formula; symmetry; system; functional; atomic volume [A^3/atom]; experiment
Ba2ZrTaO6; Fm-3m; -; r²SCAN+rVV10; 14.2; -
C₁₀H₆Cl₂AuI₄N₂; P1̄; -; r²SCAN+D3(BJ); 17.8; -
C₆H₁₄N₄O₄S₂; P1̄; at 0.5 GPa; HSE06+D3; 9.8; C6H14N4O4S2 (P-1) at ambient pressure: volume 10.37 Å³/atom (100 K, diffraction)
GaIn₅P₄Sb₂; C222; -0.5% uniaxial strain along [010]; r²SCAN; 27.5; -